First-principles data

tetragonal MoIr2Al (P4/mmm) by PBEsol+DMFT => electronic heat capacity coefficient γ 2.996 mJ/(mol K²)
orthorhombic Ge2TeSe (Pmc21) by r2SCAN+rVV10 => vibrational entropy (50 K) 28.0 J/(mol K), vibrational entropy (100 K) 73.6 J/(mol K), vibrational entropy (200 K) 134.8 J/(mol K), vibrational entropy (298 K) 172.8 J/(mol K), vibrational entropy (600 K) 241.6 J/(mol K), vibrational entropy (1000 K) 292.4 J/(mol K)
cubic Tm6Zn23 (Fm-3m) by r2SCAN => vibrational entropy (50 K) 128 J/(mol K), vibrational entropy (100 K) 412 J/(mol K), vibrational entropy (200 K) 835 J/(mol K), vibrational entropy (298 K) 1108 J/(mol K), vibrational entropy (600 K) 1604 J/(mol K), vibrational entropy (1000 K) 1972 J/(mol K)
hexagonal LaRh3Al2 (P6/mmm) by r2SCAN => energy above hull 94 meV/atom, cohesive energy 5.53 eV/atom, states at Fermi level 0.52 per eV per atom, unenhanced Sommerfeld coefficient 7.32 mJ/(mol K²), density 7.97 g/cm³
monoclinic Ba2SrMoO6 (P21/c), element: Sr by r2SCAN+U, harmonic => ratio of the lowest phonon gap's upper edge to its lower (1 if there is no gap) by r2SCAN+U 1.18, zero-point energy by r2SCAN+U 51.7 meV per atom, vibrational entropy at 298 K by r2SCAN+U 271 J/(mol K), mean frequency of Sr's vibrations by r2SCAN+U 166 cm⁻¹, mean force constant of Sr by r2SCAN+U 162 N/m, root-mean-square displacement of Sr along one axis at 0 K by r2SCAN+U 0.0374 Å
tetragonal YCr2Ga2C (P4/mmm) by PBEsol+DMFT => electronic heat capacity coefficient γ 22.260 mJ/(mol K²)
trigonal ScCu2P2 (P-3m1) by r2SCAN => energy above hull 0.0 meV/atom, cohesive energy 4.49 eV/atom, states at Fermi level 0.40 per eV per atom, unenhanced Sommerfeld coefficient 4.75 mJ/(mol K²), density 5.05 g/cm³
monoclinic La8Co3Ir2 (C2/m) by r2SCAN => energy above hull 131 meV/atom, cohesive energy 4.83 eV/atom, states at Fermi level 0.66 per eV per atom, unenhanced Sommerfeld coefficient 20.3 mJ/(mol K²), density 7.29 g/cm³, formation energy with spin-orbit coupling -0.215 eV/atom
trigonal ZrRuI6 (P31m) by r2SCAN+rVV10 => isochoric heat capacity (50 K) 104.0 J/(mol K), isochoric heat capacity (100 K) 159.2 J/(mol K), isochoric heat capacity (200 K) 187.2 J/(mol K), isochoric heat capacity (298 K) 193.6 J/(mol K), isochoric heat capacity (600 K) 198.4 J/(mol K), isochoric heat capacity (1000 K) 199.2 J/(mol K)
rhombohedral Mg2MnWO6 (R3) by harmonic phonons in HSE06 (as a correction to r2SCAN's, with PBEsol+U's Born charges) => harmonic heat capacity at 298 K by HSE06 187 J/(mol K), ratio of the lowest phonon gap's upper edge to its lower (1 if there is no gap) by HSE06 1.07, highest phonon at Γ without the LO shift by HSE06 819 cm⁻¹, most imaginary phonon (negative, or 0 if there is none) by HSE06 0 cm⁻¹, lowest optical phonon at Γ (negative if imaginary) by HSE06 148 cm⁻¹, mean phonon frequency by HSE06 376 cm⁻¹
Hf0.1Te0.9O2 glass by r2SCAN+rVV10 (remark: a learned potential made the glass) => vibrational entropy at 300 K 2.89 k_B per atom, zero-point energy 61.8 meV/atom
tetragonal LaIr2Ge2 (P4/nmm) by r2SCAN, harmonic => vibrational entropy at 298 K by r2SCAN 187.5 J/(mol K), highest phonon at Γ without the LO shift by r2SCAN 262 cm⁻¹, most imaginary phonon (negative, or 0 if there is none) by r2SCAN 0 cm⁻¹, lowest optical phonon at Γ (negative if imaginary) by r2SCAN 61 cm⁻¹, mean phonon frequency by r2SCAN 143 cm⁻¹, zero-point energy by r2SCAN 26.5 meV per atom
orthorhombic tungsten(IV) oxide (WO2) (Pna21) by r2SCAN+U, harmonic => ratio of the lowest phonon gap's upper edge to its lower (1 if there is no gap) by r2SCAN+U 1.06, zero-point energy by r2SCAN+U 75.6 meV per atom, vibrational entropy at 298 K by r2SCAN+U 48.6 J/(mol K) [experiment: WO2 (monoclinic, P21/c): standard entropy = 12.08 cal/(mol K) (298 K)]
orthorhombic V2MoSe8 (Cmm2) by PBEsol+DMFT => electronic heat capacity coefficient γ 17.19 mJ/(mol K²)
B4 magnesium monosulfide (MgS), B4-type starting model by PBEsol => lowest optical phonon at the zone centre (negative if imaginary) 85.30 cm⁻¹, mean linear thermal expansion coefficient at 300 K 3.934 10⁻⁶/K, mean Grüneisen parameter at 300 K 0.423, heat capacity at constant pressure at 300 K 43.94 J/(mol K), entropy at 298.15 K 52.18 J/(mol K) [experiment: MgS (Fm-3m): heat capacity = 45.6 J/(mol K) (298.15 K, evaluated compilation), standard entropy = 50 J/(mol K) (298 K); MgS (cubic, Fm-3m): linear thermal expansion coefficient = 14.6 10⁻⁶/K]
amorphous Ge37In20Se43 by r2SCAN+rVV10 (remark: a learned potential made the glass) => vibrational entropy at 300 K 4.98 k_B per atom, zero-point energy 25.0 meV/atom